First-principles data

LaTa7O19 in Pm was studied in HSE06 hybrid DFT, where its heat of formation equals -3.03 eV atom⁻¹.
Zr₂SnC MAX phase in P6₃/mmc was studied in phonons alone in r²SCAN, at 300 K, where its r2SCAN electron mean free path at 300 K equals 9.2 nm.
Experimentally, Ba3MgSb2O9 (P63/mmc) has a static permittivity of 21.5 (ceramic, at 5.1 GHz). Within r²SCAN+D4, 6H-perovskite Ba₃MgSb₂O₉ is found to have a low-frequency dielectric constant of 16.8.
Within r2SCAN meta-GGA, L12 Ni₃In is found to have a Ni local moment of 0.36 Bohr magnetons.
TiNb2TaC4 in Pmm2 was studied in DFT (PBEsol), where its intrinsic resistivity at 300 K equals 18.9 micro-ohm cm.
BaBiCuF₇ in P2₁/c was studied in r2SCAN meta-GGA (remark: the magnetic order is undecided), where its largest local moment equals 0.77 Bohr magnetons, its magnetization equals 0.08 T and its ferromagnetic stabilization energy relative to the lowest competing magnetic order equals 0.0 meV per magnetic atom.
Experiment gives Ag2S (P21/c) a surface electron affinity of 3.66 eV. an Ag₂S(0 0 1) slab in P2₁2₁2₁ (thickness t = 10.6 Å) was studied in DFT (PBEsol), where its conduction band minimum below the vacuum level equals 5.07 eV.
C₁₃H₁₃ClN₂O in P-1 was studied in r²SCAN+rVV10, where its effective electron mass at 2° to the a direction equals 2.5 m0, its electron m* at 5° relative to [01−1] equals 8.3 m0 and its electron m* at 20° relative to [111] equals 14 m0.
a VCo(3 1 1) slab in Fd-3m was studied in r2SCAN meta-GGA, where its specific surface energy equals 2.68 J/m².
Within r2SCAN meta-GGA, Sc₂Nb in C2/m is found to have a computed energy band gap of 0.00 eV.
Experimentally, Cs3Nb2AsSe11 (Cc) has a volume of 31.08 Å³/atom (diffraction). Cs₃Nb₂AsSe₁₁ in Cc was studied in r²SCAN+rVV10, where its V/N equals 31.2 Å^3/atom.
Within r²SCAN+D3(BJ), Al₂PNbO₈ in Cmmm is found to have a lowest q = 0 optical phonon frequency ν_opt (minus sign if imaginary) of -192.8 cm-1, a direction-averaged optical dielectric constant of 4.291 and a long-wavelength refractive index n∞ averaged over polarisation directions of 2.071.
Within r2SCAN meta-GGA, SrCu9Sn4 in I4/mcm is found to have a (ρλ)_max (worst transport axis) of 40.9 ×10⁻¹⁶ Ω m².
AcScSO₆ in P312 was studied in SevenNet-0+D3(BJ) (machine-learned potential), where its lowest q = 0 optical phonon frequency ν_opt (minus sign if imaginary) equals -35.14 cm-1.
LaYAl₂In₂ in P-3m1 was studied in PET-OMAD-S (machine-learned potential), where its lowest q = 0 optical phonon frequency ν_opt (minus sign if imaginary) equals 10.39 cm-1.
Ca₅ZnPb₃ in P6₃/mcm was studied in HSE06 hybrid DFT, where its electronic DOS in a window of about ±0.4 eV centered on the Fermi energy equals 0.476 states/eV per atom.
Within HSE06 hybrid DFT, holes in ErBi₂O₄Br in P4/mmm is found to have a maximum PF/τ at 300 K with a Seebeck coefficient of at least 100 μV/K in magnitude of 10 ×10¹⁰ W/(m K² s).
YMn₂Sn₂ in I4/mmm was studied in r2SCAN meta-GGA (remark: not the ground state), where its heat of formation equals -0.36 eV atom⁻¹.
Within r²SCAN+U, MgZnNiTi₃O₉ in P3 (at T = 600 K) is found to have a median MFP of heat-carrying phonons of 16 nm, a median group velocity vg of the heat carriers of 4.1 km/s and a median τph (heat carriers) of 3.2 ps.
Within r²SCAN+rVV10 with HSE06 band edges, F-43m BP(110) on F-43m BeSe(110) is found to have a barrier height for holes going from BP to BeSe of 0.941 eV and a barrier height for electrons going from BeSe to BP of -0.444 eV.
Within r²SCAN with HSE06 band edges, Sr_Ca in SrCa₅O₆ in C2/m (at (0, 0.33, 0), Wyckoff 4g, synthesis conditions most conducive to this defect) is found to have a formation energy with the Fermi level at midgap of 0.19 eV.
Within r2SCAN meta-GGA, Ba₃Zn₂NpO₉ in P-3m1 is found to have a computed energy gap Eg in the insulating spin channel of 0.58 eV.
Within r2SCAN meta-GGA, La₈CoRuPd₂ in P2/m is found to have a minimum La–Co interatomic distance of 2.60 angstrom, a minimum La–Ru interatomic distance of 2.79 angstrom and a minimum La–Pd interatomic distance of 2.94 angstrom.
Measurements on unstrained Ti2Co (Fd-3m) find a band gap of 0 eV (a metal, no gap). Within LDA (VWN), Ti2Co in I4/mmm (+2.4% uniaxial strain along [110]) is found to have a computed energy band gap of 0.00 eV.